Calculated properties

optPBE-vdW run on orthorhombic La2Lu4IrTe2 (Amm2, #38) finished: calculated energy band gap = 0.00 eV
r2SCAN run on rhombohedral Co4CuAl5 (R-3m, #166), under biaxial strain of +3% in the (0001) plane, other dimensions fixed finished: DOS near EF (about ±0.2 eV) = 0.613 states/eV per atom, strain energy Es = 27.92 meV atom⁻¹, average in-plane stress (σxx + σyy)/2 (tensile > 0) = 12.01 GPa
r2SCAN run on orthorhombic Mg2Pt5Ga (Pbam, #55) finished: volume-normalised absorption cross-section of a small spherical particle in water over 400–700 nm = 14 μm²/μm³, volume-normalised absorption cross-section of a small spherical particle in water over 700–1350 nm = 3.4 μm²/μm³
r2SCAN run on Hf6MnTe2 (P-62m) finished: DOS(EF) (with SOC) = 0.51 per eV per atom
r2SCAN run on ZnO, -1% uniaxial deformation along [1-100] (remark: without LO-TO splitting) finished: top zone-centre optical mode = 547 cm⁻¹; vs measured: ZnO (P63mc): highest zone-centre phonon = 552 cm⁻¹ (the silent B1 mode, at 10 K, by inelastic neutron scattering, on a single crystal)
r2SCAN run on BaCo6As4 (I4/mmm) (remark: metallic, and in good metals electrons carry most of the heat) finished: bulk-to-shear modulus ratio = 1.84, longitudinal wave velocity = 5.22 km s⁻¹, shear wave velocity = 2.93 km s⁻¹, average sound velocity = 3.26 km s⁻¹, ΘD = 389 K, κL,min = 0.99 W/(m K)
r2SCAN run on cubic NbRhCuIn (F-43m, #216) finished: average volume per atom = 15.8 Å³/atom
r²SCAN shifted to the HSE06 gap run on monoclinic Sr2NbN3 (C2/c, #15) finished: refractive index (589 nm, nearly ⊥ bc plane) = 2.45, n at 589 nm along the indicatrix axis 7° from the crystallographic c axis = 2.51, b-axis refractive index at 589 nm = 2.52
r²SCAN+rVV10 run on AlO2H (100)/TiO2 (110) (P42/mnm) junction finished: work of separation = 0.550 J/m², shortest interatomic distance across the interface = 2.04 angstrom, dipole-induced potential shift at the interface = -0.971 eV
r2SCAN run on tetragonal ZrMnRh2 (P4/mmm, #123) finished: ΔHf = -0.77 eV/atom
r²SCAN+D3(BJ) run on Zr2TiSn2Se10 (P3m1), -2.4% uniaxial strain along [1-100] finished: strain energy Es = 5.219 meV atom⁻¹, uniaxial stress σ (positive in tension) = -2.718 GPa
HSE06 run on orthorhombic GaAlB2P4 (Amm2, #38), -1% (001) biaxial strain finished: calculated energy band gap = 1.25 eV